Computed values

Within r2SCAN+rVV10, K2AgZnCl5 [Cmc21] is found to have an electron effective mass of 0.47 electron masses. monoclinic Al4 As5 In4 P3 [Cm] was studied in r²SCAN, where its formation energy equals -0.5 eV per atom. Electrons in antiferroelectric NaCN [Pmmn] was studied in r2SCAN+SOC, where its Seebeck coefficient at 900 K (doping 1e+18 per cm³) equals -845 μV/K, its Seebeck coefficient at 900 K (doping 1e+19 per cm³) equals -647 μV/K, its Seebeck coefficient at 900 K (doping 1e+20 per cm³) equals -448 μV/K and its Seebeck coefficient at 900 K (doping 1e+21 per cm³) equals -250 μV/K. Within r2SCAN+U, monoclinic H3 O8 V1 Y3 [P2_1/m] (300 K) is found to have a frequency below which heat is carried (50%) of 62 cm-1. Within r2SCAN+rVV10, cubic Li3 S4 Ti1 Tl1 [P-43m] is found to have a nearest neighbours (Ti–S) of 2.24 Å, a nearest neighbours (Li–S) of 2.53 Å and a nearest neighbours (Tl–S) of 3.02 Å. tetragonal Ca6 Ge1 O2 Si1 [P4/mmm] was studied in GGA-PBEsol, where its elastic constant C44 equals 53.32 GPa, its Poisson's ratio (Hill average) equals 0.173, its longitudinal speed of sound in a polycrystal equals 6.674 km/s, its transverse speed of sound in a polycrystal equals 4.196 km/s and its elastic Debye temperature equals 504.3 K. Within r²SCAN, tetragonal Fe1 Mn1 Ti4 [P4/mmm] is found to have a reflectance (450 nm) of 54 %, a reflectance (550 nm) of 54 %, a reflectance (633 nm) of 54 % and a reflectance (650 nm) of 54 %. Within HSE, triclinic Au1 H1 O2 [P-1] is found to have a calculated least direct gap of 2.76 eV, a calculated band gap with spin-orbit coupling of 2.41 eV and a calculated least direct gap with spin-orbit coupling of 2.80 eV. cubic Co2 Ga1 Ti1 [Fm-3m] was studied in r2SCAN+rVV10 (remark: in its own antiferromagnetic order), where its magnetic moment equals 0.0 μB per atom. Experimentally, it has a saturation moment per atom of 0.1875 μB. Within r²SCAN, tetragonal Co3 Si1 Y1 [I4mm] is found to have a magnetic moment of 0.0 μB per atom. Within r²SCAN, triclinic Cu2 Mg7 O9 [P-1] is found to have an electron density of states mass of 10 m_e, an effective density of conduction states at 300 K of 8.5e+20 per cm³, a distance to the next conduction band of its spin of 3.10 eV, a hole mass of 9.9 m_e, a hole density of states mass of 12 m_e and an effective density of valence states at 300 K of 1.1e+21 per cm³. the monoclinic Ag1 La3 Sn3(2 0 -1) surface [C2/m] was studied in r²SCAN, where its surface energy equals 0.6 J/m².